Table 5. Electron affinity of some elements
Element	EA (kJ/mol)
arsenic (As)	78
selenium (Se)	195
bromine (Br)	325
krypton (Kr)	unbound